DFT results

[HSE06] Cr2MoIr6Zn3 [Cmmm]: mean atomic volume = 13.6 Å³ per atom
[HSE06] LiCu2AsSe4 [I-4]: mean atomic volume = 22.1 Å³ per atom
[r²SCAN] La5Rh2Ga5 [C2/m]: mean atomic volume = 24.8 Å³ per atom
[r²SCAN+U] Ru2WO6 [P42/mnm]: mean atomic volume = 10.8 Å³ per atom
[r²SCAN+rVV10] Mg2CuI6 [C2/m]: mean atomic volume = 32.5 Å³ per atom
[r²SCAN] ZnAlMoO4 [R3m]: mean atomic volume = 10.2 Å³ per atom
[GGA-PBEsol] SnSiS2Se2 [C2]: mean atomic volume = 26.4 Å³ per atom
[r²SCAN+U] FeCrWO6 [P42nm]: mean atomic volume = 10.6 Å³ per atom
[r²SCAN] copper metasilicate [Pnma]: mean atomic volume = 10.3 Å³ per atom; vs experiment: CuSiO3 (R-3): volume = 15.50 Å³/atom (diffraction)
[vdW-DF-cx] AlSiCN [P3m1], biaxially strained by +1.2% in the (0001) plane: mean atomic volume = 10.8 Å³ per atom
[r²SCAN+rVV10] Hg2SiF5 [Cm]: mean atomic volume = 17.3 Å³ per atom
[HISS+SOC] HfTaIn4 [P4/mmm], biaxially strained by +1% in the (001) plane: mean atomic volume = 22.5 Å³ per atom